monoclinic ZnCaRbCl₅ in C2/c / r²SCAN+rVV10 / density of states effective mass for electrons 0.49 m₀ / effective DOS Nc (T = 300 K) 8.5e+18 cm^-3 / energy separation to the next conduction band 0.90 eV / effective hole mass 4.8 m₀ / mh* (DOS) 4.8 m₀ / hole effective density of states (Nv) at 300 K 2.6e+20 cm^-3
monoclinic NbAlBaO₅ in C2/c, barium vacancy (VBa) / r²SCAN with HSE06 band edges / number of unpaired electrons (q = +1) 1 / number of unpaired electrons (q = 0) 0.00 / number of unpaired electrons (q = -1) 1 / number of unpaired electrons (q = -2) 0.00
BaTiSeS2 in C2221 / DFT (r2SCAN) / reflectance dip wavelength 480 nm / reflectance at the dip minimum 28 %
cubic Cu₆Sr₄F₁₉ in I23 / DFT (r2SCAN) / distance between the nearest copper and fluorine atoms 1.91 Å / distance between the nearest strontium and fluorine atoms 2.53 Å
monoclinic BaGeAs₂O₈ in C2/m, -3% biaxial strain in (001), no Poisson relaxation / DFT-PBEsol / strain-induced change in total energy 17.10 meV atom⁻¹ / average in-plane stress (σxx + σyy)/2 (tensile > 0) -6.967 GPa
tetragonal CoOs₄Hf₅ in P4/mmm, +3% biaxial strain in (001), no Poisson relaxation / DFT-PBEsol / nearest-neighbor distance averaged over all atoms 2.823 Å / distance from cobalt to the closest atom in its first coordination shell 2.794 Å / maximum first-shell bond length around cobalt 2.794 Å
cubic TaH₂ in Fm-3m / DFT (r2SCAN) / imaginary part of the dielectric constant due to interband transitions at 3 eV 18 / imaginary part of the dielectric constant due to interband transitions at 5 eV 5.2
Ti2Co3NiAl6 in I4mm, at 6 GPa / PET-OMAD-S (machine-learned potential) / softest optical mode frequency at q = 0 (negative if unstable) 157.4 1/cm
orthorhombic PdCs₂S₂ in Cmc2₁ / PET-OMat-S (machine-learned potential) / E_f -0.9 eV atom⁻¹
K2MgH3F in Immm, (001) surface, 13.3 Å film / DFT-PBEsol / γ_surf 0.1 J m⁻²
InB5O8(OH)2 in C2 / hybrid DFT (HSE06) / calculated smallest valence-to-conduction band separation at the same k-point 6.75 eV / calculated band gap in the presence of spin-orbit coupling 6.65 eV
C49 HfSi₂, neutral silicon vacancy (VSi), Si-rich growth conditions, 4c site at fractional coordinates (0, 0.45, 0.25) / DFT (r2SCAN) / formation energy E_f 0.5 eV
orthorhombic NH₅SnPO₄F in Pnma / r²SCAN+rVV10 / a-axis hole effective mass 1.7 m₀ / effective mass of holes in the b direction 1.9 m₀
trigonal HfSc₂Ag₂S₆ in P-31m / DFT (r2SCAN) / main component Vzz of the EFG tensor at Ag -0.48 ×10²¹ V/m² / Ag quadrupolar asymmetry parameter ηQ 0.22 / main component Vzz of the EFG tensor at Sc -0.024 ×10²¹ V/m² / Sc quadrupolar asymmetry parameter ηQ 0.00 / Sc NQCC (absolute value) 0.130 MHz / highest Sc NQR frequency 0.028 MHz
orthorhombic WRb₃H₇ in Fmm2 / hybrid DFT (HSE06) / calculated band gap Eg 2.7 eV
triclinic C₁₃H₉BrO in P-1 / r²SCAN+rVV10 / mean atomic volume 10 Å³ per atom; vs lab value: volume = 10.97 Å³/atom (100 K, diffraction)
monoclinic Ir₂Bi₅O₁₂ in C2/m / DFT (r2SCAN) / shear modulus of elasticity 48.1 GPa / Young modulus 127 GPa / Poisson ratio (ν) 0.32 / calculated density 9.79 g cm⁻³ / bulk modulus −V(∂P/∂V) 119 GPa / Ranganathan–Ostoja-Starzewski anisotropy index 0.50
hexagonal InPd₂Sr(11-20) slab in P6₃/mmc, slab thickness = 9.2 Å / optB88-vdW / WF 3.3 eV
trigonal GaInCu₂O₄(01-11) slab in P-3m1, half a plane of Ga termination above O, from the bulk band edges / hybrid DFT (HSE06) / E_vac − E_CBM 3.1 eV
triclinic Nb₃MgBi₆O₁₈(100) slab in P1, O termination above Bi, O and NbO₂ and, on the other side, O termination above Bi / DFT (r2SCAN) / γ_avg 0.82 J m⁻² / average isotropic surface stress (positive = tensile) -0.3 N/m
orthorhombic BiCo₅Sc₁₂ in Immm / DFT (r2SCAN) / maximum local spin magnetic moment μ_spin within a sphere 1.37 Bohr magnetons
Ca4Al3Si in Pmm2 / DFT-PBEsol / near-Fermi-level density of states (DOS, window half-width ≈ 0.4 eV) 0.610 states/eV per atom
hexagonal AlTi₄C₂Sb in P-6m2 / DFT (r2SCAN) / spectral width of the indefinite-permittivity range 0.00 eV / mean imaginary part of the interband dielectric function from 800 to 2500 nm 38
rhombohedral V₂Ta₂C₃ in R3m / PET-MAD-S 1.6 (machine-learned potential) / elastic stiffness coefficient c44 162.8 GPa / Hill-averaged Poisson ratio 0.232 / polycrystalline longitudinal elastic wave velocity vl 6.505 km/s / transverse sound velocity vt of the polycrystalline aggregate 3.843 km/s / Debye temperature from elastic constants 568.2 K